Computed values

Formula, Space group, System, Method, Remark, V/N [Å³ per atom], lab value
Al4PAsSb2, Amm2, at 1 GPa, DFT-PBEsol, -, 24.9, -
alpha-quartz O2Si, P3221, -, PET-OMat-S (machine-learned potential), -, 13.3, volume 12.58 Å³/atom (diffraction)
CdF9Hg2K3, P-3m1, -, DFT (r2SCAN), -, 17.9, -
BaFeNa2O8V2, C2/m, -, r2SCAN+U, -, 13.7, "BaFeNa2O8V2 (P-3m1): volume 13.65 Å³/atom (293 K, diffraction)"
AsGaIn3N2Sb, Cm, -, DFT-PBEsol, -, 20.8, -
F6Fe2Mg, Pnnm, -, r2SCAN+U, -, 12.5, -
Mo5Ti, Cmmm, -, DFT-PBEsol, -, 15.3, -
Mg2Ni3Si5, Cmc21, -, DFT (r2SCAN), -, 13.5, -
Cu9Zn2, C2/m, -, MACE-MPA-0 (machine-learned potential), -, 12.3, -
babingtonite (Ca2Fe2HO15Si5), -, -, r2SCAN+U, -, 11.3, volume 11.68 Å³/atom (diffraction)
H4SnAs2F2, C2/m, -, DFT (LDA), -, 14.0, -
Mg5Ti3, Pmmm, -, hybrid DFT (HSE06), doubtful: it relaxed to a cell whose proportions differ from the given one's by over 8%, 20.1, -
hcp Tm, P63/mmc, -, DFT (r2SCAN), -, 30.5, volume 30.10 Å³/atom (diffraction)
Cu2ScSn2Y, P3m1, -, DFT (r2SCAN), -, 20.3, -
Ir7Ni2Rh3Ta4, P-4m2, -, DFT (r2SCAN), -, 14.3, -
Ga2MgS4, C2/c, -, DFT (r2SCAN), -, 21.1, volume 20.81 Å³/atom (diffraction)
Ti5AlPb2, I4/mcm, -, DFT (r2SCAN), -, 18.7, -
Ir3La, R-3m, -, DFT (r2SCAN), -, 18.5, -
Sc3GaTe2, C2/m, -, DFT (r2SCAN), -, 24.3, -
InLa2Si2, Pbam, -, DFT (r2SCAN), -, 25.6, -
HfSnZr, I4mm, -, OFR2, -, 21.6, -
FeIn31Se16Sn16, P2, -, r2SCAN+rVV10, -, 32.3, -
laitakarite (Bi4Se3), -, +3% (0001) biaxial strain, DFT (LDA), -, 29.8, unstrained Bi4Se3 (R-3m): volume 30.08 Å³/atom (diffraction)
C4H12BKO12Sr, P1, -, r2SCAN+rVV10, -, 9.1, -